intermetallic BaCd2Pb2 (I4/mmm, No. 139), element: Ba by a learned potential, harmonic, on a structure that the potential relaxed and DFT didn't -> frequency of the softest zone-centre optic mode with a machine-learning interatomic potential (negative when imaginary) 35 1/cm, MLIP highest zone-center phonon frequency without the non-analytical correction 164 1/cm, phonon ω_min over cell-doubling q (ML potential, < 0 if imaginary) 28 1/cm, frequency of the most unstable phonon mode with a machine-learned interatomic potential (negative, or 0 if all modes are stable) 0 1/cm, MLIP maximum phonon frequency 168 1/cm, ⟨ω_ph⟩ (ML potential) 75 1/cm
molybdenum oxide MoO3 (P-62m, No. 189) by a learned potential, harmonic, on a structure that the potential relaxed and DFT didn't -> frequency of the softest zone-centre optic mode with a machine-learning interatomic potential (negative when imaginary) -157 1/cm, MLIP highest zone-center phonon frequency without the non-analytical correction 1006 1/cm, phonon ω_min over cell-doubling q (ML potential, < 0 if imaginary) -119 1/cm, frequency of the most unstable phonon mode with a machine-learned interatomic potential (negative, or 0 if all modes are stable) -157 1/cm, MLIP maximum phonon frequency 1019 1/cm [measured: MoO3 (Pnma): highest zone-centre phonon = 996 cm⁻¹ (298 K, b_u Mo-O1 stretch, infrared spectroscopy)]
ScMoC2 (R-3m) by PET-MAD, harmonic (on a structure that the potential relaxed and DFT didn't) -> frequency of the softest zone-centre optic mode with a machine-learning interatomic potential (negative when imaginary) -13 1/cm, MLIP highest zone-center phonon frequency without the non-analytical correction 649 1/cm, phonon ω_min over cell-doubling q (ML potential, < 0 if imaginary) -33 1/cm, frequency of the most unstable phonon mode with a machine-learned interatomic potential (negative, or 0 if all modes are stable) -74 1/cm, MLIP maximum phonon frequency 649 1/cm
intermetallic La2In (Cmmm, No. 65) by PET-OMat, harmonic, on a structure that the potential relaxed and DFT didn't -> frequency of the softest zone-centre optic mode with a machine-learning interatomic potential (negative when imaginary) -22 1/cm, MLIP highest zone-center phonon frequency without the non-analytical correction 106 1/cm, phonon ω_min over cell-doubling q (ML potential, < 0 if imaginary) -79 1/cm, frequency of the most unstable phonon mode with a machine-learned interatomic potential (negative, or 0 if all modes are stable) -79 1/cm, MLIP maximum phonon frequency 106 1/cm
YCuOTe (P4/nmm, No. 129), element: Cu by PET-OMAD, harmonic (on a structure that the potential relaxed and DFT didn't) -> frequency of the softest zone-centre optic mode with a machine-learning interatomic potential (negative when imaginary) 56 1/cm, MLIP highest zone-center phonon frequency without the non-analytical correction 482 1/cm, phonon ω_min over cell-doubling q (ML potential, < 0 if imaginary) -34 1/cm, frequency of the most unstable phonon mode with a machine-learned interatomic potential (negative, or 0 if all modes are stable) -34 1/cm, MLIP maximum phonon frequency 550 1/cm
intermetallic TaIrSn (Pnma, No. 62), element: Sn by a learned potential, harmonic, on a structure that the potential relaxed and DFT didn't -> frequency of the softest zone-centre optic mode with a machine-learning interatomic potential (negative when imaginary) 40 1/cm, MLIP highest zone-center phonon frequency without the non-analytical correction 221 1/cm, phonon ω_min over cell-doubling q (ML potential, < 0 if imaginary) 25 1/cm, frequency of the most unstable phonon mode with a machine-learned interatomic potential (negative, or 0 if all modes are stable) 0 1/cm, MLIP maximum phonon frequency 222 1/cm, ⟨ω_ph⟩ (ML potential) 134 1/cm
ordered CoI0.5Br2.5 (P41212, No. 92) by a learned potential, harmonic, on a structure that the potential relaxed and DFT didn't -> frequency of the softest zone-centre optic mode with a machine-learning interatomic potential (negative when imaginary) 33 1/cm, MLIP highest zone-center phonon frequency without the non-analytical correction 303 1/cm, phonon ω_min over cell-doubling q (ML potential, < 0 if imaginary) 20 1/cm, frequency of the most unstable phonon mode with a machine-learned interatomic potential (negative, or 0 if all modes are stable) 0 1/cm, MLIP maximum phonon frequency 303 1/cm, ⟨ω_ph⟩ (ML potential) 162 1/cm
Hg2In (P6222) by a learned potential, harmonic, on a structure that the potential relaxed and DFT didn't -> frequency of the softest zone-centre optic mode with a machine-learning interatomic potential (negative when imaginary) -7 1/cm, MLIP highest zone-center phonon frequency without the non-analytical correction 90 1/cm, phonon ω_min over cell-doubling q (ML potential, < 0 if imaginary) -2 1/cm, MLIP maximum phonon frequency 104 1/cm
cubic BaZrO3 by a learned potential, harmonic, on a structure that the potential relaxed and DFT didn't -> frequency of the softest zone-centre optic mode with a machine-learning interatomic potential (negative when imaginary) 115 1/cm, MLIP highest zone-center phonon frequency without the non-analytical correction 521 1/cm, phonon ω_min over cell-doubling q (ML potential, < 0 if imaginary) -18 1/cm, MLIP maximum phonon frequency 821 1/cm [measured: highest zone-centre phonon = 516 cm⁻¹ (cubic perovskite, single crystal, infrared reflectivity with Kramers-Kronig analysis)]
rubidium strontium fluoride Rb2SrF4 (I4/mmm, No. 139) by a learned potential, harmonic, on a structure that the potential relaxed and DFT didn't -> frequency of the softest zone-centre optic mode with a machine-learning interatomic potential (negative when imaginary) -53 1/cm, MLIP highest zone-center phonon frequency without the non-analytical correction 414 1/cm, phonon ω_min over cell-doubling q (ML potential, < 0 if imaginary) -84 1/cm, frequency of the most unstable phonon mode with a machine-learned interatomic potential (negative, or 0 if all modes are stable) -84 1/cm, MLIP maximum phonon frequency 476 1/cm
RbSrAs (F-43m), element: Sr by a learned potential, harmonic, on a structure that the potential relaxed and DFT didn't -> frequency of the softest zone-centre optic mode with a machine-learning interatomic potential (negative when imaginary) 104 1/cm, MLIP highest zone-center phonon frequency without the non-analytical correction 132 1/cm, phonon ω_min over cell-doubling q (ML potential, < 0 if imaginary) 53 1/cm, frequency of the most unstable phonon mode with a machine-learned interatomic potential (negative, or 0 if all modes are stable) 0 1/cm, MLIP maximum phonon frequency 160 1/cm, ⟨ω_ph⟩ (ML potential) 98 1/cm
barium strontium gold antimonide BaSrAu2Sb2 (P-6m2, No. 187) by PET-MAD, harmonic, on a structure that the potential relaxed and DFT didn't -> frequency of the softest zone-centre optic mode with a machine-learning interatomic potential (negative when imaginary) 43 1/cm, MLIP highest zone-center phonon frequency without the non-analytical correction 144 1/cm, phonon ω_min over cell-doubling q (ML potential, < 0 if imaginary) 28 1/cm, frequency of the most unstable phonon mode with a machine-learned interatomic potential (negative, or 0 if all modes are stable) 0 1/cm, MLIP maximum phonon frequency 168 1/cm, ⟨ω_ph⟩ (ML potential) 90 1/cm
NaCa4(BO3)3 (Ama2, No. 40) by a learned potential, harmonic, on a structure that the potential relaxed and DFT didn't -> frequency of the softest zone-centre optic mode with a machine-learning interatomic potential (negative when imaginary) 46 1/cm, MLIP highest zone-center phonon frequency without the non-analytical correction 1332 1/cm, phonon ω_min over cell-doubling q (ML potential, < 0 if imaginary) -48 1/cm, frequency of the most unstable phonon mode with a machine-learned interatomic potential (negative, or 0 if all modes are stable) -48 1/cm, MLIP maximum phonon frequency 1409 1/cm
lead scandium fluoride Pb3ScF9 (R-3, No. 148) by a learned potential, harmonic, on a structure that the potential relaxed and DFT didn't -> frequency of the softest zone-centre optic mode with a machine-learning interatomic potential (negative when imaginary) 33 1/cm, MLIP highest zone-center phonon frequency without the non-analytical correction 529 1/cm, phonon ω_min over cell-doubling q (ML potential, < 0 if imaginary) 17 1/cm, frequency of the most unstable phonon mode with a machine-learned interatomic potential (negative, or 0 if all modes are stable) 0 1/cm, MLIP maximum phonon frequency 567 1/cm, ⟨ω_ph⟩ (ML potential) 206 1/cm
Y2BP7O22 (R3c) by a learned potential, harmonic, on a structure that the potential relaxed and DFT didn't -> frequency of the softest zone-centre optic mode with a machine-learning interatomic potential (negative when imaginary) 41 1/cm, MLIP highest zone-center phonon frequency without the non-analytical correction 1346 1/cm, phonon ω_min over cell-doubling q (ML potential, < 0 if imaginary) 25 1/cm, frequency of the most unstable phonon mode with a machine-learned interatomic potential (negative, or 0 if all modes are stable) 0 1/cm, MLIP maximum phonon frequency 1351 1/cm, ⟨ω_ph⟩ (ML potential) 555 1/cm
radium bismuth oxide Ra3Bi2O7 (I4/mmm, No. 139) by PET-MAD, harmonic (on a structure that the potential relaxed and DFT didn't) -> frequency of the softest zone-centre optic mode with a machine-learning interatomic potential (negative when imaginary) 17 1/cm, MLIP highest zone-center phonon frequency without the non-analytical correction 442 1/cm, phonon ω_min over cell-doubling q (ML potential, < 0 if imaginary) -96 1/cm, frequency of the most unstable phonon mode with a machine-learned interatomic potential (negative, or 0 if all modes are stable) -96 1/cm, MLIP maximum phonon frequency 517 1/cm
potassium cadmium phosphide KCd4P3 (R-3m, No. 166) by a learned potential, harmonic, on a structure that the potential relaxed and DFT didn't -> frequency of the softest zone-centre optic mode with a machine-learning interatomic potential (negative when imaginary) 37 1/cm, MLIP highest zone-center phonon frequency without the non-analytical correction 278 1/cm, phonon ω_min over cell-doubling q (ML potential, < 0 if imaginary) 8 1/cm, frequency of the most unstable phonon mode with a machine-learned interatomic potential (negative, or 0 if all modes are stable) -19 1/cm, MLIP maximum phonon frequency 322 1/cm
rubidium potassium lead oxide RbKPb2O3 (R32, No. 155) by a learned potential, harmonic, on a structure that the potential relaxed and DFT didn't -> frequency of the softest zone-centre optic mode with a machine-learning interatomic potential (negative when imaginary) 50 1/cm, MLIP highest zone-center phonon frequency without the non-analytical correction 628 1/cm, phonon ω_min over cell-doubling q (ML potential, < 0 if imaginary) 12 1/cm, frequency of the most unstable phonon mode with a machine-learned interatomic potential (negative, or 0 if all modes are stable) 0 1/cm, MLIP maximum phonon frequency 665 1/cm, ⟨ω_ph⟩ (ML potential) 193 1/cm
Bi2GeSe4 (R-3m) by PET-MAD, harmonic (on a structure that the potential relaxed and DFT didn't) -> frequency of the softest zone-centre optic mode with a machine-learning interatomic potential (negative when imaginary) 31 1/cm, MLIP highest zone-center phonon frequency without the non-analytical correction 185 1/cm, phonon ω_min over cell-doubling q (ML potential, < 0 if imaginary) 13 1/cm, frequency of the most unstable phonon mode with a machine-learned interatomic potential (negative, or 0 if all modes are stable) 0 1/cm, MLIP maximum phonon frequency 199 1/cm, ⟨ω_ph⟩ (ML potential) 98 1/cm
Ni2Po2Br (R-3m) by PET-MAD, harmonic, on a structure that the potential relaxed and DFT didn't -> frequency of the softest zone-centre optic mode with a machine-learning interatomic potential (negative when imaginary) 45 1/cm, MLIP highest zone-center phonon frequency without the non-analytical correction 232 1/cm, phonon ω_min over cell-doubling q (ML potential, < 0 if imaginary) -37 1/cm, frequency of the most unstable phonon mode with a machine-learned interatomic potential (negative, or 0 if all modes are stable) -37 1/cm, MLIP maximum phonon frequency 244 1/cm
intermetallic In5Sn3 (Cmcm, No. 63) by a learned potential, harmonic, on a structure that the potential relaxed and DFT didn't -> frequency of the softest zone-centre optic mode with a machine-learning interatomic potential (negative when imaginary) 11 1/cm, MLIP highest zone-center phonon frequency without the non-analytical correction 189 1/cm, phonon ω_min over cell-doubling q (ML potential, < 0 if imaginary) -1 1/cm, MLIP maximum phonon frequency 190 1/cm
KBaAu4 (P6/mmm), element: Au by a learned potential, harmonic, on a structure that the potential relaxed and DFT didn't -> frequency of the softest zone-centre optic mode with a machine-learning interatomic potential (negative when imaginary) 43 1/cm, MLIP highest zone-center phonon frequency without the non-analytical correction 143 1/cm, phonon ω_min over cell-doubling q (ML potential, < 0 if imaginary) 14 1/cm, frequency of the most unstable phonon mode with a machine-learned interatomic potential (negative, or 0 if all modes are stable) 0 1/cm, MLIP maximum phonon frequency 144 1/cm, ⟨ω_ph⟩ (ML potential) 83 1/cm
ScTc (Pm-3m) by a learned potential, harmonic, on a structure that the potential relaxed and DFT didn't -> frequency of the softest zone-centre optic mode with a machine-learning interatomic potential (negative when imaginary) 243 1/cm, MLIP highest zone-center phonon frequency without the non-analytical correction 243 1/cm, phonon ω_min over cell-doubling q (ML potential, < 0 if imaginary) 27 1/cm, frequency of the most unstable phonon mode with a machine-learned interatomic potential (negative, or 0 if all modes are stable) 0 1/cm, MLIP maximum phonon frequency 263 1/cm, ⟨ω_ph⟩ (ML potential) 153 1/cm
calcium magnesium tungsten oxide Ca7Mg2W3O18 (P-1, No. 2) by a learned potential, harmonic, on a structure that the potential relaxed and DFT didn't -> frequency of the softest zone-centre optic mode with a machine-learning interatomic potential (negative when imaginary) 69 1/cm, MLIP highest zone-center phonon frequency without the non-analytical correction 853 1/cm, phonon ω_min over cell-doubling q (ML potential, < 0 if imaginary) -40 1/cm, frequency of the most unstable phonon mode with a machine-learned interatomic potential (negative, or 0 if all modes are stable) -40 1/cm, MLIP maximum phonon frequency 855 1/cm